Calculated properties

Task: estimate the rVV10 result for orthorhombic CuGeO₃ (+1% (001) biaxial strain, out-of-plane dimension fixed) (remark: not the ground state; without LO-TO splitting).
Answer: highest Γ-point phonon frequency 781 cm⁻¹
Experimentally, unstrained CuGeO3 (orthorhombic, non-dimerized, Pmma) has a highest zone-centre phonon of 890.9 cm⁻¹ (single crystal, inelastic neutron scattering).

Q: What does DFT (LDA) give for hexagonal SrHOI (P6₃mc) (-3% (0001) biaxial strain) (remark: without LO-TO splitting)?
A: The highest Γ-point phonon frequency is 3523 cm⁻¹.

Task: estimate the PET-OMat-S+D3(BJ) (machine-learned potential) result for rhombohedral Zr₃S₂Se₄ (R3) (uniaxially strained by +2% along [0001], zero transverse strain) (remark: without LO-TO splitting).
Answer: highest Γ-point phonon frequency 305 cm⁻¹

Q: What does PET-MAD-S 1.6 (machine-learned potential) give for monoclinic RuGe₂ (ruthenium germanide) (C2/m) (uniaxially strained by +1% along [100], zero transverse strain) (remark: without LO-TO splitting)?
A: The highest Γ-point phonon frequency is 305 cm⁻¹.

Task: estimate the PET-OMat-S (machine-learned potential) result for tetragonal BiSeO (I4/mmm) (remark: without LO-TO splitting).
Answer: highest Γ-point phonon frequency 381 cm⁻¹

Q: What does r2SCAN+rVV10 give for tetradymite Bi₂Te₂S (uniaxially strained by -3% along [112̄0]) (remark: without LO-TO splitting)?
A: The highest Γ-point phonon frequency is 207 cm⁻¹.

Task: estimate the MACE-MPA-0 (machine-learned potential) result for orthorhombic CsAuMgTe₂ (cesium gold magnesium telluride) (Cmme) (remark: without LO-TO splitting).
Answer: highest Γ-point phonon frequency 267 cm⁻¹

Q: What does DFT-r2SCAN give for tetragonal CaRh₂Ge₂ (calcium rhodium germanide) (I4/mmm) (remark: without LO-TO splitting)?
A: The highest Γ-point phonon frequency is 266 cm⁻¹.